Computed values

According to r²SCAN, YbRh₆P₄ (space group P6̄) has a density of states at the Fermi level with spin-orbit coupling of 1.23 per eV per atom. As measured, Ag on Al2O3 has a Schottky barrier for electrons of 2.71 eV (film, 77 K, thermally grown AlOx, 2.5 nm, Fowler-Nordheim tunnelling onset). According to r2SCAN+rVV10 with HSE06 band edges, Ag(001) on Al2O3(0001) (corundum structure) has an n-type SBH of 4.95 eV. According to r²SCAN, ZrFe4In (space group F-43m) has a shear elastic modulus of 57.5 GPa, an elastic modulus of 150 GPa, a negative ratio of transverse to axial strain of 0.30, a crystallographic density Dx of 8.05 g/cm^3, a bulk modulus of 125 GPa and an AU of 1.0. Measurements on Cs2W3O9(TeO3) (P63) find a volume of 16.03 Å³/atom (296 K, diffraction). According to r²SCAN, Cs2W3O9(TeO3) (space group P63) has a volume per atom of 16 Å³/atom. At the HSE06 + spin-orbit coupling level, SrZnHf2N4 (space group Cmcm) shows an intrinsic a-axis thermopower at 900 K of -579 μV K⁻¹ and a Sb (undoped, 900 K) of -634 μV K⁻¹. According to r²SCAN, Ca₇Mg₂N₆ (space group C2/m) has a maximum polar LO phonon wavenumber of 569 1/cm. According to r2SCAN+rVV10, TmBr₂F (space group Immm) has an effective hole mass for density of states calculations of 3.5 mₑ, an effective density of states in the valence band at 300 K of 1.7e+20 per cm³ and an energy separation ΔE to the next valence band of 0.02 eV. At the r2SCAN+rVV10 level, Mn2TiS6 (space group P-3m1) shows a magnetic moment of 0.7 μ_B/atom. At the r2SCAN+U level, Cs₂UIBr₅ (space group I4mm) shows a number of electrons in occupied 5p states per Cs atom of 6.0, a centre of gravity of the occupied Cs 5p states with respect to the top of the valence band of -7.52 eV, a number of electrons in occupied 6d states per U atom of 2.3, a number of electrons in occupied 5f states per U atom of 2.8, a centre of gravity of the occupied U 5f states with respect to the top of the valence band of -0.74 eV and a number of electrons in occupied 5p states per I atom of 5.4. According to r²SCAN, Ti₃O₃N₂ (space group Cmc2₁) has an upper limit of the phonon spectrum of 903 1/cm, a highest long-wavelength LO phonon frequency ωLO of 903 1/cm, a mean phonon frequency of 406 1/cm, a Debye characteristic temperature from the first moment of the phonon spectrum of 780 K, a maximum phonon gap of 0 1/cm and a zero-point vibrational energy (ZPVE) of 75.6 meV atom⁻¹. According to PBEsol, TaNbTi (space group Imma) (on the lattice of TaNbMn) (remark: without LO-TO splitting) has a highest-frequency Γ mode without LO–TO splitting of 428 1/cm. Experiment gives Nb2O5 (P2/m) a shear modulus of 58.5 GPa (polycrystal, 295 K, sonic resonance) and a Poisson's ratio of 0.32 (polycrystal, 295 K, sonic resonance). Experiment gives Nb2O5 (phase not stated) a Young's modulus of 150 GPa (ceramic, 293 K, hot pressed, approximate value) and a density of 4.47 g/cm³ (theoretical (fully dense)). At the r²SCAN level, Nb₂O₅ (space group P2₁2₁2₁) shows a shear elastic modulus of 40.5 GPa, an elastic modulus of 97.9 GPa, a negative ratio of transverse to axial strain of 0.21, a crystallographic density Dx of 4.31 g/cm^3, a bulk modulus of 54.4 GPa and an AU of 0.53. At the HSE06 level, NaBO2 (space group Cmc21) (+3% uniaxial strain along [010]) shows a lowest optical-branch frequency at the BZ center (negative for an imaginary mode) of 70.09 1/cm. At the r²SCAN level, Y₆TeSe₂S₃ (space group C2/m) shows an interband contribution to ε2 at 0.5 eV of 77, an interband contribution to ε2 at 0.75 eV of 37, an interband contribution to ε2 at 1 eV of 13, an interband contribution to ε2 at 1.25 eV of 9.9, an interband contribution to ε2 at 1.5 eV of 13 and an interband contribution to ε2 at 2 eV of 9.2. At the r2SCAN with HSE06 band edges level, selenium-site nitrogen in YCuOSe (space group P4/nmm) (in the growth that favours it most) shows an E_f(q = -1, EF = E_VBM) of 4.39 eV. At the r2SCAN shifted to the HSE06 gap level, AcH(CN₂) (space group Cmcm) shows a RI (long-wavelength limit) of 2.06, an ion-clamped dielectric constant of 4.25, a 589 nm refractive index of 2.12, an optical birefringence (λ → ∞) of 0.400, a birefringence at a wavelength of 589 nm of 0.438 and a νd of 28.